crystal; space group; system; lab value; method; remark; result
Eu4Sb2O; I4/mmm; -; a = 4.919, c = 17.124 Å; DFT-PBEsol; -; "lattice parameter a 4.765 angstrom; lattice parameter c 16.49 angstrom; crystallographic density Dx 7.692 g/cm^3; average nearest-neighbor distance 2.724 angstrom"
trigonal Cl6 Ga1 Li1 Th1; P3̄1c; -; -; r2SCAN+rVV10; -; volume per atom 28.0 A^3/atom
Ba2AsI; R-3m; -; -; r2SCAN+rVV10; -; volume per atom 41.2 A^3/atom
rhombohedral Ir1 Pd2 Y4; R3̄m; -; -; DFT-r2SCAN; -; ρλ product along the least favorable axis 25.3 ×10⁻¹⁶ Ω m²
rhombohedral Cu1 F6 Y1; R3̄; -; -; DFT-r2SCAN; -; "rms vibrational amplitude of yttrium in the c direction at 298 K 0.087 angstrom; square root of the mean-square displacement (MSD) of Y along an axis normal to c at 298 K 0.098 angstrom; rms vibrational amplitude of copper in the c direction at 298 K 0.078 angstrom; square root of the mean-square displacement (MSD) of Cu along an axis normal to c at 298 K 0.087 angstrom; rms vibrational amplitude of fluorine in the c direction at 298 K 0.129 angstrom; square root of the mean-square displacement (MSD) of F along an axis normal to c at 298 K 0.127 angstrom"
Sr₂GeSe₄(100) (Ama2) with a LiGa(110) (Fd3̄m) overlayer; -; -; -; r2SCAN+rVV10 with HSE06 band edges; this method failed a lab check: a barrier's change between two metals on one substrate; "electron barrier height 0.829 eV; hole barrier height 1.80 eV"
F-43m BP(110) on P42/mnm CoF2(100); -; -; -; r2SCAN+rVV10; -; "work of separation per unit area 2.28 J m⁻²; shortest nearest-neighbour distance across the interface 1.50 angstrom; interfacial dipole 0.54 eV"
trigonal Ag1 Ca2 Cl9 Cs3; P3̄m1; -; -; DFT-r2SCAN; -; "mean-field critical temperature 46 K; TCW 46 K; magnon bandwidth 36 meV"
triclinic Cu2 S1 Se3 Sn1 Zn1; P1; F incorporated on the S sublattice, in the growth regime where the defect forms most readily; -; r2SCAN with HSE06 band edges; further charges may be stable; defect formation energy E^f for a mid-gap Fermi level 1.24 eV
orthorhombic In2 Sn1 Sr8; Immm; -; -; DFT-r2SCAN; -; "main component Vzz of the EFG tensor at In 7.31 ×10²¹ V/m²; electric field gradient asymmetry η at the indium nucleus 0.79; absolute value of the nuclear quadrupole coupling constant of indium 136 MHz; highest NQR transition frequency for In 21.6 MHz; main component Vzz of the EFG tensor at Sn -7.74 ×10²¹ V/m²; electric field gradient asymmetry η at the tin nucleus 0.19"
tetragonal Ni11 Zr9; I4/m; -; -; DFT-r2SCAN; -; D(EF) 0.58 per eV per atom
CaHOBr; P63mc; -; -; SevenNet-l3i5 (machine-learned potential); without LO-TO splitting; highest-frequency Γ mode without LO–TO splitting 3625 cm^-1